DFT results

DFT (r2SCAN) run on orthorhombic NiGe finished: a-axis lattice constant = 5.326 Å, unit cell dimension b = 3.433 Å, unit-cell edge length c = 5.807 Å, density = 8.213 g/cm³, avg. NN distance rNN = 2.324 Å, distance from nickel to the closest atom in its first coordination shell = 2.324 Å; vs measured: a = 5.381, b = 3.428, c = 5.811 Å (diffraction, on the paper's own axes)
DFT (r2SCAN) run on Sc3TiSn2N2 (P3m1), -1.6% biaxial strain in the (0001) plane finished: a-axis lattice constant = 3.194 Å, unit-cell edge length c = 14.34 Å, density = 5.875 g/cm³, avg. NN distance rNN = 2.385 Å, distance from nitrogen to the closest atom in its first coordination shell = 2.137 Å, longest N bond length in the first coordination shell = 2.207 Å
DFT (r2SCAN) run on CuSrO₂ (No. 63), W incorporated on the Cu sublattice (W_Cu), doped with 12.5% tungsten finished: a-axis lattice constant = 3.623 Å, unit cell dimension b = 16.11 Å, unit-cell edge length c = 4.052 Å, average nearest-neighbor distance at the 4-coordinate dopant site = 1.875 Å, relative change in volume per atom = 3.723 %
DFT (r2SCAN) run on WAs₂ (No. 12) finished: a-axis lattice constant = 9.075 Å, unit cell dimension b = 3.347 Å, unit-cell edge length c = 7.713 Å; vs measured: a = 9.085, b = 3.318, c = 7.69 Å (powder, X-ray diffraction, on the paper's own axes)
DFT (r2SCAN) run on Sc₂PSe (No. 59) finished: a-axis lattice constant = 3.797 Å, unit cell dimension b = 5.365 Å, unit-cell edge length c = 7.704 Å, density = 4.229 g/cm³, avg. NN distance rNN = 2.613 Å, distance from phosphorus to the closest atom in its first coordination shell = 2.573 Å
DFT (r2SCAN) run on beta-Si₃N₄ finished: a-axis lattice constant = 7.606 Å, unit-cell edge length c = 2.906 Å, density = 3.201 g/cm³, avg. NN distance rNN = 1.732 Å, average distance d_avg from Si to the 4 nearest atoms = 1.734 Å; vs measured: a = 7.602, c = 2.906 Å (150 K, diffraction), density = 3170 kg/m³ (β)
rev-vdW-DF2 run on alpha-MoMnO₄ (No. 12) finished: a-axis lattice constant = 10.452 Å, unit cell dimension b = 9.455 Å, unit-cell edge length c = 7.136 Å, unit-cell angle β = 107.00 degrees; vs measured: a = 10.469, b = 9.516, c = 7.143 Å (single crystal, single-crystal X-ray diffraction, on the paper's own axes)
DFT (r2SCAN) run on Pb₃SSeTe (No. 12), Cl incorporated on the S sublattice (Cl_S), substituted fraction x = 1/6 finished: a-axis lattice constant = 14.68 Å, unit cell dimension b = 4.436 Å, unit-cell edge length c = 12.52 Å, average nearest-neighbor distance at the 6-coordinate dopant site = 3.191 Å, relative change in volume per atom = 0.832 %
DFT (PBEsol) run on Er₂Ba₃P₄S₁₆ (No. 60) finished: a-axis lattice constant = 18.883 Å, unit cell dimension b = 10.169 Å, unit-cell edge length c = 12.469 Å; vs measured: a = 19.078, b = 10.241, c = 12.568 Å (293 K, diffraction, on the paper's own axes)
hybrid DFT (HSE06) run on NaO (No. 64) finished: a-axis lattice constant = 5.985 Å, unit cell dimension b = 6.140 Å, unit-cell edge length c = 5.632 Å, density = 2.503 g/cm³, avg. NN distance rNN = 1.915 Å, shortest nearest-neighbor distance = 1.491 Å; vs measured: NaO (hexagonal, P-62m): density = 2.6 g/cm³
DFT (r2SCAN) run on CuF (No. 216) finished: a-axis lattice constant = 4.787 Å
DFT (r2SCAN) run on CuMo₂Ti₃ (No. 123) finished: a-axis lattice constant = 3.178 Å, unit-cell edge length c = 9.136 Å
hybrid DFT (HSE06) run on Al₃B₂P₃As₂ (No. 160), +1.5% biaxial strain parallel to (0001) finished: a-axis lattice constant = 3.713 Å, unit-cell edge length c = 45.55 Å, density = 3.162 g/cm³, avg. NN distance rNN = 2.190 Å, distance from arsenic to the closest atom in its first coordination shell = 2.075 Å, longest As bond length in the first coordination shell = 2.467 Å
DFT (r2SCAN) run on wurtzite CdTe (No. 186), under 2 GPa finished: a-axis lattice constant = 4.562 Å, unit-cell edge length c = 7.493 Å, density = 5.904 g/cm³, avg. NN distance rNN = 2.798 Å, distance from tellurium to the closest atom in its first coordination shell = 2.798 Å, longest Te bond length in the first coordination shell = 2.801 Å; vs measured: CdTe (P63mc) at ambient pressure: a = 4.57, c = 7.47 Å; CdTe (wurtzite, P63mc) at ambient pressure: density = 5.9 g/cm³ (300 K)
DFT (PBEsol) run on α-AlH₃, under 20 GPa finished: a-axis lattice constant = 3.904 Å, unit-cell edge length c = 11.03 Å, density = 2.054 g/cm³, avg. NN distance rNN = 1.663 Å, distance from hydrogen to the closest atom in its first coordination shell = 1.663 Å, longest H bond length in the first coordination shell = 1.663 Å; vs measured: AlH3 (R-3c) at ambient pressure: density = 1.48 g/cm³; AlH3 (α, R-3c) at ambient pressure: a = 4.449, c = 11.804 Å
DFT (r2SCAN) run on ZnNa₂Ge₂Se₆ (No. 140) finished: a-axis lattice constant = 7.872 Å, unit-cell edge length c = 18.874 Å; vs measured: a = 7.757, c = 18.734 Å (293 K, diffraction)
DFT (r2SCAN) run on Ni₂FeTe₄ (No. 12), +1% biaxial strain parallel to (001) finished: a-axis lattice constant = 12.61 Å, unit cell dimension b = 3.937 Å, unit-cell edge length c = 6.609 Å, density = 8.024 g/cm³, avg. NN distance rNN = 2.567 Å, distance from iron to the closest atom in its first coordination shell = 2.591 Å
SCAN run on PdH (No. 225) finished: a-axis lattice constant = 4.087 Å; vs measured: a = 4.1 Å (NaCl type, approximate value)
DFT (r2SCAN) run on Pt₆CaB₂ (No. 191), under 1.5 GPa finished: a-axis lattice constant = 5.544 Å, unit-cell edge length c = 5.475 Å, density = 14.04 g/cm³, avg. NN distance rNN = 2.233 Å, distance from platinum to the closest atom in its first coordination shell = 2.128 Å, longest Pt bond length in the first coordination shell = 2.128 Å
DFT (r2SCAN) run on rock-salt ScP (No. 225) finished: a-axis lattice constant = 5.319 Å, density = 3.351 g/cm³, avg. NN distance rNN = 2.660 Å, average distance d_avg from P to the 6 nearest atoms = 2.660 Å; vs measured: a = 5.312 Å (diffraction), density = 3.365 g/cm³ (NaCl type, powder, x-ray density)
DFT (r2SCAN) run on K₂CsAsO₄ (No. 121), under 2.5 GPa finished: a-axis lattice constant = 6.313 Å, unit-cell edge length c = 7.598 Å, density = 3.838 g/cm³, avg. NN distance rNN = 2.098 Å, volume change = -5.982 %
DFT (r2SCAN) run on rhombohedral perovskite AlBiO₃, Zr incorporated on the Al sublattice (Zr_Al), substituted fraction x = 1/8 finished: a-axis lattice constant = 5.450 Å, unit-cell edge length c = 13.61 Å, average nearest-neighbor distance at the 6-coordinate dopant site = 2.066 Å, relative change in volume per atom = 4.813 %
hybrid DFT (HSE06) run on SnCaTe₂ (No. 123) finished: a-axis lattice constant = 4.500 Å, unit-cell edge length c = 6.410 Å, density = 5.296 g/cm³, avg. NN distance rNN = 3.182 Å
DFT (PBEsol) run on LiK₂Sb (No. 160) finished: a-axis lattice constant = 5.173 Å, density = 2.606 g/cm³, avg. NN distance rNN = 3.233 Å
DFT (r2SCAN) run on AlGaPdLa (No. 160), Ge incorporated on the Ga sublattice (Ge_Ga), substituted fraction x = 1/8 finished: a-axis lattice constant = 4.272 Å, unit-cell edge length c = 16.48 Å, average nearest-neighbor distance at the 6-coordinate dopant site = 2.706 Å, relative change in volume per atom = -0.226 %
r²SCAN+rVV10 run on β-SnSe (Cmcm), at 1 GPa finished: a-axis lattice constant = 4.224 Å, unit cell dimension b = 11.64 Å, unit-cell edge length c = 4.195 Å, density = 6.366 g/cm³, avg. NN distance rNN = 2.701 Å, distance from selenium to the closest atom in its first coordination shell = 2.701 Å; vs measured: SnSe (orthorhombic, Pnma) at ambient pressure: density = 6.179 g/cm³ (300 K)
DFT (r2SCAN) run on Au₄Pt₄Zr (No. 139) finished: a-axis lattice constant = 8.521 Å, unit-cell edge length c = 4.143 Å, density = 18.32 g/cm³, avg. NN distance rNN = 2.826 Å, distance from gold to the closest atom in its first coordination shell = 2.838 Å, longest Au bond length in the first coordination shell = 2.888 Å
DFT (r2SCAN) run on Mn₃Nb₂Ti (No. 123), under uniaxial strain of +1.2% in the [001] direction finished: a-axis lattice constant = 3.023 Å, unit-cell edge length c = 9.167 Å, density = 7.899 g/cm³, avg. NN distance rNN = 2.620 Å, distance from titanium to the closest atom in its first coordination shell = 2.624 Å, longest Ti bond length in the first coordination shell = 2.624 Å
DFT (r2SCAN) run on TaHf₃N (No. 221) finished: a-axis lattice constant = 4.440 Å, density = 13.86 g/cm³, avg. NN distance rNN = 2.404 Å
hybrid DFT (HSE06) run on Ca₂CdPBi (No. 36), under uniaxial strain of -1.5% in the [100] direction finished: a-axis lattice constant = 4.362 Å, unit cell dimension b = 17.64 Å, unit-cell edge length c = 7.022 Å, density = 5.315 g/cm³, avg. NN distance rNN = 2.859 Å, distance from cadmium to the closest atom in its first coordination shell = 2.678 Å
hybrid DFT (HSE06) run on In2AlPAs2 (P3m1), at 1.5 GPa finished: a-axis lattice constant = 4.132 Å, unit-cell edge length c = 20.32 Å, density = 4.836 g/cm³, avg. NN distance rNN = 2.498 Å, distance from aluminum to the closest atom in its first coordination shell = 2.430 Å, longest Al bond length in the first coordination shell = 2.496 Å
DFT (PBEsol) run on FeTiSi (No. 189) finished: a-axis lattice constant = 6.341 Å, unit-cell edge length c = 3.261 Å